DFT results

In3AuAl3Ge2 in P-62m | MACE-MPA-0 (machine-learned potential) | stiffness matrix element C44 11.46 GPa | ν_H 0.412 | longitudinal wave velocity of the polycrystalline aggregate 3.255 km/s | transverse elastic wave velocity in the polycrystal 1.260 km/s | Debye temperature from elastic constants 154.3 K
ML arsenene/W (100) interface | r2SCAN+rVV10 (remark: the sheet didn't stay whole) | unrelaxed work of separation W_sep 5.125 J m⁻² | interfacial spacing 1.784 Å | contact work function 4.226 eV | change in E_vac after adding the 2D layer 0.094 eV
Cs2Ge2Se5 in C2/c | r2SCAN+rVV10 | m_h* (7° from a) 2.8 m_0 | b-axis hole mass m_h,b 3.5 m_0 | effective mass of holes at 7° to the ab-plane normal 12 m_0
CdCoF5 in Immm, shear strain of +3.6% between the [010] and [001] directions | DFT (PBEsol) (remark: doubtful: two programs disagree under PBEsol) | spin polarisation near the Fermi level -86.45 %
Ta2NiRuSn2 in I-42d, at 300 K | r2SCAN meta-GGA | phonon thermal conductivity along the a axis 13 W/m-K | lattice thermal conductivity κ_l in the b direction 13 W/m-K | lattice thermal conductivity along the c axis 12 W/m-K
CmTeCl in P4/nmm | r2SCAN+rVV10 shifted to the HSE06 gap | theoretical absorption onset relative to the band gap 0.47 eV | E_onset (direct absorption, α = 10/μm) 2.30 eV | 589 nm absorption coefficient due to k-conserving transitions 3.1 per μm | ideal solar conversion efficiency of a 0.5 micron thick PV cell without phonon-assisted absorption 16.7 %
Sc3ZrSb4 in Cmmm, (010) surface, ending in Sc2Sb2 over ScZrSb2 | r2SCAN+rVV10 | E_vac − E_F 4.01 eV
K2LiBi in Cmcm | r2SCAN+rVV10 | electron effective mass m* 0.15 m_0
CaRhGa4 in Cmcm | r2SCAN meta-GGA | Ca 3d partial density of states at the Fermi level per eV per Ca atom 0.32 | Rh 4d partial density of states at the Fermi level per eV per Rh atom 0.40 | Ga 4s partial density of states at the Fermi level per eV per Ga atom 0.051 | Ga 4p partial density of states at the Fermi level per eV per Ga atom 0.30
a-Zr0.3333O0.6667, Ge on the Zr site | HSE06 hybrid DFT (remark: this method failed its lab check; a learned potential made the glass) | std. dev. of the 0/-1 charge transition level (above VBM, over sites) 0.18 eV | std. dev. of the -1/-2 charge transition level (above VBM, over sites) 0.45 eV | std. dev. of the 0/-2 charge transition level (above VBM, over sites) 0.30 eV
Ta2GaC in R-3m | HSE06 hybrid DFT | theoretical E_gap 0.00 eV
ordered Ag2SiSe0.5S0.5Te2 in Cm | mBEEF (remark: doubtful: it includes the strain energy of another functional's geometry) | E_f -0.18 eV per atom
NbHfTaC3 in Imm2 | DFT-LDA | E_f -0.81 eV per atom
Cmcm ScGe(010) on P-1 CaGe2O5(100) | r2SCAN+rVV10 with HSE06 band edges (remark: this method failed a lab check: a barrier's change between two metals on one substrate) | Schottky barrier to the conduction band 0.35 eV | Schottky barrier to the valence band 4.32 eV
SrY2RhO6 in P2_1/c | r2SCAN and HSE06 | electronic part of the relative permittivity (ε_el) 4.64 | refractive index n 2.15 | linear birefringence 0.164 | electronic zero-frequency reflectivity R(0) 0.134 | α_el 17.8 Å³ per formula unit | frequency of the highest polar LO mode 710 cm⁻¹
Ag2HgCl3I in P1 | r2SCAN meta-GGA | E_f -0.61 eV per atom
NaCl-type BaO(100) | r2SCAN+rVV10 | surface electron affinity at the semilocal level 0.86 eV | surface semilocal ionization energy 3.13 eV; vs experimental value: BaO (Fm-3m): surface electron affinity 1.3 eV, surface ionisation energy 5 eV (photoemission threshold)
LiCePa2Se4 in P2/m | r2SCAN meta-GGA | local magnetic moment on Ce -1.01 Bohr magnetons
Ag3Cd2Cl8 in C2/m | HSE06 hybrid DFT | theoretical smallest direct gap 0.69 eV
Tl2CrCl5 in P4/mmm | r2SCAN+U+rVV10 | AFM ordering temperature (T_N) 25 K | magnetic transition temperature from mean-field theory (MFT) 69 K | Weiss temperature -74 K | magnon bandwidth W 12 meV | max. magnon speed 7.8 km/s | smallest spin wave velocity 2.6 km/s
BaMgO2 in P4/nmm, interstitial Mg | r2SCAN with HSE06 band edges (remark: further charges may be stable) | (2+/1+) CTL above the VBM 4.12 eV | (2+/1+) CTL below the CBM 0.07 eV | (1+/0) CTL above the VBM 4.17 eV | (1+/0) CTL below the CBM 0.02 eV
CaMg3Au in P2_1/m | r2SCAN meta-GGA (remark: elastically unstable) | elastic modulus c11 62.9 GPa | elastic modulus c12 20.0 GPa | elastic modulus c13 36.2 GPa | elastic modulus c22 72.6 GPa | elastic modulus c23 23.9 GPa | elastic modulus c33 84.9 GPa
Ge2AsTe6 in C2/c | r2SCAN+rVV10 | absolute value of the nuclear quadrupole coupling constant of arsenic 34.5 MHz | highest As NQR frequency 19.9 MHz
Pnma GeSe(001) on Fm-3m CeO2(110) | r2SCAN+rVV10 with HSE06 band edges | valence band offset (GeSe relative to CeO2) 1.43 eV | conduction band offset (GeSe relative to CeO2) -0.711 eV
Nd2MnGa6 in Fm-3m, (110) surface | r2SCAN meta-GGA | E_vac − E_F 4.04 eV
rhombohedral BiFeO3 in R3c | revTPSS, Reuss's bound, as under hydrostatic pressure | bulk modulus 112 GPa; vs experimental value: bulk modulus 100 GPa (powder, synchrotron XRD in a diamond anvil cell at room temperature)
Zr10Al3Sb3 in P-62m | r2SCAN+rVV10 | net magnetic moment μ 0.00 μB per atom
SrPtSn3 in Fmm2 | DFT (PBEsol) | electronic density of states near the Fermi level (within about 0.4 eV) 0.350 states/eV per atom | VRH shear modulus G 18.24 GPa | isotropic Young's modulus in the Voigt–Reuss–Hill (VRH) scheme 50.39 GPa | ν_H 0.381 | longitudinal wave velocity of the polycrystalline aggregate 3.400 km/s | transverse elastic wave velocity in the polycrystal 1.489 km/s
ScCuZn in Amm2, (013) surface | r2SCAN meta-GGA | surface energy per unit area 1.63 J m⁻²
Y2Pd5Ge3 in Cmc21 | r2SCAN meta-GGA | Y 4d partial density of states at the Fermi level per eV per Y atom 0.48 | Pd 4d partial density of states at the Fermi level per eV per Pd atom 0.23 | Ge 4s partial density of states at the Fermi level per eV per Ge atom 0.031 | Ge 4p partial density of states at the Fermi level per eV per Ge atom 0.43
PbZn(SeO4)2 in R-3 | r2SCAN meta-GGA | effective mass of electrons in the (001) plane 0.55 m_0 | c-axis electron effective mass 0.94 m_0
Y3MnGaS7 in P6_3 | r2SCAN meta-GGA | average Bader volume of Y 14.6 Å³ | average Bader volume of Mn 10.7 Å³ | average Bader volume of Ga 11.5 Å³ | average Bader volume of S 26.3 Å³